Calculated properties

At the r2SCAN+rVV10 level, Rb₄LaNd₃Se₈ (R3̄m, rhombohedral) shows a V/N of 32.6 Å^3/atom.
According to GGA-PBEsol, Ni₃PtN (Pm3̄m, cubic) has a V/N of 10.5 Å^3/atom.
According to r²SCAN, Nb7Mo (P4/mmm) has a V/N of 17.6 Å^3/atom.
According to r²SCAN, Y₅LiIn₄ (P4/mmm, tetragonal) (+2.4% uniaxial strain along [100]) has a V/N of 26.3 Å^3/atom.
At the r2SCAN+D3(BJ) level, trifluorosilane (SiHF₃) (Cmc2₁, orthorhombic) (at 3 GPa) shows a V/N of 11.3 Å^3/atom.
At the HSEsol level, V₅Cr (Cmmm, orthorhombic) (remark: doubtful: it relaxed to a cell whose proportions differ from the given one's by over 8%) shows a V/N of 12.4 Å^3/atom.
According to GGA-PBEsol, rocksalt thallous bromide (Fm3̄m, cubic) has a V/N of 35.4 Å^3/atom. Experiment gives TlBr (Pm-3m) a volume of 31.52 Å³/atom (diffraction).
At the r2SCAN+rVV10 level, C₁₁H₁₄BCoF₄ (Cc, monoclinic) shows a V/N of 9.1 Å^3/atom.
According to r2SCAN+rVV10, C6H16F2N2O6SU (P-1) has a V/N of 9.0 Å^3/atom. As measured, C6H16F2N2O6SU (P-1) has a volume of 9.26 Å³/atom (150 K, diffraction).
According to GGA-PBEsol, TiCoAg (I4mm) (at 7.5 GPa) has a V/N of 13.5 Å^3/atom.
At the PET-OMat-S (machine-learned potential) level, MgBe₂ZnSe₃S (Cm, monoclinic) shows a V/N of 20.2 Å^3/atom.
At the GGA-PBEsol level, B₂PAs (P3m1, trigonal) (+1.2% biaxial strain in the (0001) plane) shows a V/N of 12.9 Å^3/atom.
At the r²SCAN level, Sr₂Ga₃Si (P6̄m2, hexagonal) shows a V/N of 24.8 Å^3/atom.
At the GGA-PBEsol level, SnNi₂Se₃ (P3̄m1, trigonal) shows a V/N of 18.3 Å^3/atom.
At the MACE-MPA-0 (machine-learned potential) level, KBi2NbO6 (R3) shows a V/N of 16.7 Å^3/atom.
At the MACE-MPA-0 (machine-learned potential) level, Ni₈AuCoSn₂ (P3m1, trigonal) shows a V/N of 13.0 Å^3/atom.